Values from experiment

Task: give the experimental result for H10C5N2O2 (P21/c, 76 atoms per cell, 296 K, diffraction).
Answer: cell volume V 684 Å³, or 9.00 Å³ per atom

Q: What cell volume V has been measured for Cs2GeCl6 (cubic, Fm-3m, Z = 4)?
A: 1061 Å³, or 29.48 Å³ per atom.

Task: give the experimental result for SrPtIn2 (Cmcm, Z = 4, powder, X-ray diffraction).
Answer: cell volume V 384.5 Å³, or 24.03 Å³ per atom

Task: give the experimental result for Sr2IrO4 (tetragonal, I41/acd, Z = 8, powder, XRD Rietveld refinement).
Answer: cell volume V 779.7 Å³, or 13.92 Å³ per atom

Task: give the experimental result for LaCrO3 (R-3c, hexagonal axes, 30 atoms per cell, diffraction).
Answer: cell volume V 353.7 Å³, or 11.79 Å³ per atom

Task: give the experimental result for Cs2PoI6 (Fm-3m, 36 atoms per cell).
Answer: cell volume V 1639 Å³, or 45.52 Å³ per atom

Q: What cell volume V has been measured for Fe3Si (gupeiite, Fm-3m, 16 atoms per cell)?
A: 182.3 Å³, or 11.39 Å³ per atom.

Task: give the experimental result for C8H10K2N2Zn (C2/c, 92 atoms per cell, 170 K, diffraction).
Answer: cell volume V 1296 Å³, or 14.08 Å³ per atom

Task: give the experimental result for U3Ni3Sn4 (cubic Y3Au3Sb4-type, I-43d, Z = 4, single crystal, 296 K, single-crystal X-ray diffraction).
Answer: cell volume V 819.4 Å³, or 20.48 Å³ per atom

Task: give the experimental result for Fe3O4 (H1_1 (spinel type), Fd-3m, Z = 8, diffraction).
Answer: cell volume V 596.9 Å³, or 10.66 Å³ per atom

Q: What cell volume V has been measured for BaTm2NiO5 (Immm, 18 atoms per cell, diffraction)?
A: 241.4 Å³, or 13.41 Å³ per atom.

Q: What cell volume V has been measured for SrMg6Ga6Se16 (P-6, Z = 3, 300 K, diffraction)?
A: 2087 Å³, or 23.98 Å³ per atom.

Q: What cell volume V has been measured for AlTh2 (CuAl2 type, I4/mcm, 12 atoms per cell)?
A: 340 Å³, or 28.33 Å³ per atom.

Task: give the experimental result for MnNiGe (Pnma, 12 atoms per cell, 100 K, synchrotron powder XRD).
Answer: cell volume V 158.9 Å³, or 13.24 Å³ per atom

Q: What cell volume V has been measured for MnTiO3 (E2_2 (ilmenite type), R-3, hexagonal axes, Z = 6)?
A: 328.6 Å³, or 10.95 Å³ per atom.

Q: What cell volume V has been measured for GdRh (CsCl type, Pm-3m, 2 atoms per cell, 298 K)?
A: 40.53 Å³, or 20.27 Å³ per atom.

Q: What cell volume V has been measured for NdRu4Sb12 (filled skutterudite, Im-3, Z = 2)?
A: 795.1 Å³, or 23.39 Å³ per atom.

Task: give the experimental result for La3Si6N11 (P4bm, Z = 2, 293 K, diffraction).
Answer: cell volume V 503.6 Å³, or 12.59 Å³ per atom

Q: What cell volume V has been measured for H2C5S3Br2 (P21/c, Z = 4, 120 K, diffraction)?
A: 844.2 Å³, or 17.59 Å³ per atom.

Q: What cell volume V has been measured for V2Cd2O7 (P-1, 22 atoms per cell, 296 K, diffraction)?
A: 281.5 Å³, or 12.79 Å³ per atom.

Q: What cell volume V has been measured for Li6TeO6 (R-3, hexagonal axes, Z = 3, diffraction)?
A: 378.1 Å³, or 9.69 Å³ per atom.

Q: What cell volume V has been measured for Hf6Ni7Al16 (G phase, Mg6Cu16Si7 type, Fm-3m, Z = 4, nominal composition)?
A: 1728 Å³, or 14.90 Å³ per atom.

Q: What cell volume V has been measured for Na2Mg2P3NO9 (P213, 68 atoms per cell, 300 K, diffraction)?
A: 789.9 Å³, or 11.62 Å³ per atom.

Task: give the experimental result for Sr (BCC, Im-3m, 2 atoms per cell, above 557 C).
Answer: cell volume V 113.4 Å³, or 56.69 Å³ per atom

Q: What cell volume V has been measured for Ca2VP3H4O13 (C2/c, Z = 4, 296 K, diffraction)?
A: 980.6 Å³, or 10.66 Å³ per atom.

Q: What cell volume V has been measured for K3NaW2O8 (C2/c, 56 atoms per cell, 293 K, diffraction)?
A: 973.9 Å³, or 17.39 Å³ per atom.

Task: give the experimental result for Nb5Ga3 (W5Si3 type, I4/mcm, Z = 4).
Answer: cell volume V 538.9 Å³, or 16.84 Å³ per atom

Q: What cell volume V has been measured for AlLi (cubic, Fd-3m, 16 atoms per cell)?
A: 258.8 Å³, or 16.18 Å³ per atom.

Q: What cell volume V has been measured for W2FeB2 (U3Si2 type, P4/mbm, 10 atoms per cell, high-temperature phase)?
A: 102.4 Å³, or 10.24 Å³ per atom.

Q: What cell volume V has been measured for Ca2FeCuSeO3 (P4/nmm, 16 atoms per cell, powder XRD)?
A: 227.9 Å³, or 14.24 Å³ per atom.

Q: What cell volume V has been measured for H7C4SN3 (Pbca, Z = 8, 150 K, diffraction)?
A: 1210 Å³, or 10.08 Å³ per atom.

Q: What cell volume V has been measured for Ca2PN3 (Cmce, 48 atoms per cell, powder X-ray diffraction)?
A: 604.6 Å³, or 12.60 Å³ per atom.